Measured properties

EuMg2Sb2 (trigonal CaAl2Si2-type, P-3m1, 5 atoms per cell, single crystal, 6.6 K, single-crystal neutron diffraction) by measurement -> unit cell volume 143.8 Å³, or 28.75 Å³ per atom
FePt (P4/mmm, Z = 1, diffraction) by measurement -> unit cell volume 27.59 Å³, or 13.80 Å³ per atom
Ca5(PO4)3Cl (apatite, P63/m, 42 atoms per cell, X-ray powder diffraction) by measurement -> unit cell volume 541.8 Å³, or 12.90 Å³ per atom
FeH7C3NO6 (P63, 108 atoms per cell, 110 K, diffraction) by measurement -> unit cell volume 1153 Å³, or 10.68 Å³ per atom